Computed values

Formula  Space group  Functional  Remark  Energy of formation [eV per atom]  measured
Nb3Rh2As2  P2_1/m  r2SCAN+rVV10  -  -0.58  -
K2Sb3S6  C2/m  r2SCAN+rVV10  -  -0.62  -
Gd2ZrO5  Cmcm  r²SCAN  doubtful: it includes the strain energy of another functional's geometry  -3.75  -
Mg2ScGe  P4/mmm  rVV10  -  -0.34  -
TiMoReS6  Cm  r2SCAN+D3(BJ)  -  -1.09  -
GaAlAsSb  Pmm2  DFT-LDA  -  -0.24  -
4H-GaAs  -  r2SCAN+rVV10  -  -0.43  GaAs (F-43m): formation enthalpy -87.8 kJ/mol (at 298 K, by tin solution calorimetry)
ZrTiN2  R-3m  r2SCAN+rVV10  -  -1.97  -
A15 Zr3Au  -  r²SCAN  -  -0.38  -
ScTaAg8  P4/m  r2SCAN+SOC  -  0.08  -
Ni3Cu6Ag2Au2Al6  I4/mmm  r²SCAN  -  -0.33  -
TaSeBr  C2/m  r2SCAN+rVV10  -  -0.95  -